Computed values

Crystal & Space group & experiment & Functional & Remark & Average volume per atom [Å³/atom] \\
\hline
cobalt distannide & Fm-3m & CoSn2 (I4/mcm): volume = 18.42 Å³/atom (diffraction) & PET-OMAD-S (machine-learned potential) & - & 18.9 \\
Cs3Tm2BiSe6 & C2/m & - & r2SCAN+rVV10 & - & 31.8 \\
CsReCl₆ & R-3m & - & r2SCAN & - & 31.0 \\
alpha-diarsenic tritelluride & - & volume = 28.45 Å³/atom (diffraction) & B3LYP & it relaxed far from the starting structure & 62.8 \\